How well do first-principles methods describe monoclinic ZrO2 (P21/c)?

Bulk modulus
- calculated, DFT (PBEsol): 179.9 GPa
- calculated, r²SCAN+rVV10: 170 GPa
- calculated, r²SCAN+D4: 180 GPa
- calculated, rVV10: 182 GPa
- calculated, r2SCAN meta-GGA: 189 GPa
- calculated, DFT-LDA: 165.3 GPa
- calculated, optB88-vdW: 172 GPa
- calculated, DFT (PBE): 187 GPa
- calculated, r²SCANh, Reuss's bound, as under hydrostatic pressure: 180 GPa
- calculated, HSE06 hybrid DFT: 208 GPa
- calculated, PBE0: 207 GPa
- calculated, PBE0, Reuss's bound, as under hydrostatic pressure: 200 GPa
- calculated, optB86b-vdW: 163 GPa
- calculated, PBEsol, Reuss's bound, as under hydrostatic pressure: 169 GPa
- experiment: 159 GPa (powder, 298 K, synchrotron X-ray diffraction under hydrostatic pressure)
- experiment: 210 GPa (ZrO2 type, 7-coordinated)
- experiment: 187 GPa (single crystal, average of single-crystal elastic constants from Brillouin scattering)

Density
- calculated, r²SCAN+rVV10: 5.84 g/cm³
- calculated, DFT-LDA: 6.003 g/cm³
- calculated, r2SCAN meta-GGA: 5.78 g/cm³
- calculated, DFT (PBE): 5.673 g/cm³
- calculated, PBE0: 5.83 g/cm³
- calculated, vdW-DF3-opt2: 5.8 g/cm³
- calculated, r²SCAN+U: 5.78 g/cm³
- calculated, HSE06 hybrid DFT: 5.826 g/cm³
- calculated, DFT (PBEsol): 5.864 g/cm³
- calculated, r²SCANh: 5.81 g/cm³
- experiment: 5.68 g/cm³ (α, monoclinic, 293 K)
- experiment: 5.65 g/cm³ (monoclinic)
- experiment: 5.89 g/cm³ (baddeleyite, specific gravity)

Lattice thermal conductivity at 300 K
- calculated, PET-OMat-S (machine-learned potential): 8.339 W/(m K)
- calculated, Boltzmann equation in the hybrid HSE06: 10.21 W/(m K)
- calculated, DFT (PBEsol): 10.55 W/(m K)
- calculated, Slack's formula on r²SCAN's elastic constants: 11.9 W/(m K)
- calculated, r2SCAN meta-GGA: 10.42 W/(m K)
- calculated, Boltzmann equation in PET-OMAD (on a structure that the potential relaxed and DFT didn't), by the Boltzmann equation in a learned potential: 9 W/(m K)
- calculated, Boltzmann equation in r²SCAN: 10.26 W/(m K)
- calculated, PET-OMAD-S (machine-learned potential): 9.057 W/(m K)
- calculated, Boltzmann equation in PBEsol: 10.08 W/(m K)
- experiment: 7.1 W/(m K) (thermal conductivity, monoclinic, ceramic, 298 K)

Band gap
- calculated, GW (G0W0 from r²SCAN): 5.31 eV
- calculated, GW (G0W0 from PBEsol): 5.20 eV
- calculated, DFT-LDA: 3.53 eV
- calculated, LAK: 4.29 eV
- calculated, vdW-DF2: 3.50 eV
- calculated, HSE06+D3: 5.33 eV
- calculated, r²SCAN+D4: 4.17 eV
- calculated, vdW-DF: 3.67 eV
- calculated, PBE0: 6.01 eV
- calculated, HSE06 hybrid DFT: 5.21 eV
- calculated, DFT (PBE): 3.65 eV
- calculated, DFT (PBEsol): 3.57 eV
- calculated, mBJ: 4.62 eV
- calculated, revTPSS: 3.71 eV
- experiment: 5.5 eV
- experiment: 5.83 eV (monoclinic, direct)
- experiment: 5.3 eV

Heat capacity at 300 K
- calculated, first-order quasi-harmonic phonons in HSE06 (with r²SCAN's k-mesh correction): 56.7 J/(K mol ZrO2)
- calculated, PET-OMAD-S (machine-learned potential): 57.27 J/(K mol ZrO2)
- calculated, DFT (PBEsol): 56.91 J/(K mol ZrO2)
- calculated, r2SCAN meta-GGA: 56.61 J/(K mol ZrO2)
- calculated, r²SCAN, quasi-harmonic to first order, at constant pressure, with the electrons' part, if any: 57 J/(K mol ZrO2)
- experiment: 56.1 J/(mol K) (heat capacity, baddeleyite, 298 K)

Shear modulus
- calculated, r²SCAN+D4: 92.6 GPa
- calculated, MS2: 89.3 GPa
- calculated, PET-OMat-S (machine-learned potential): 81.64 GPa
- calculated, DFT-LDA: 93.58 GPa
- calculated, HSEsol: 99.3 GPa
- calculated, PBE0: 95.7 GPa
- calculated, r2SCAN meta-GGA: 92 GPa
- calculated, BEEF-vdW: 82.5 GPa
- calculated, SCAN: 92.7 GPa
- calculated, DFT (PBE): 85.5 GPa
- calculated, HSE06 hybrid DFT: 95.7 GPa
- calculated, B3LYP: 93.3 GPa
- calculated, DFT (PBEsol): 90.64 GPa
- calculated, PET-OMAD-S (machine-learned potential): 83.12 GPa
- experiment: 96.3 GPa (monoclinic, polycrystal, 298 K)
- experiment: 96 GPa (monoclinic, polycrystal, 298 K)
- experiment: 96.5 GPa (monoclinic)
- experiment: 97 GPa (baddeleyite)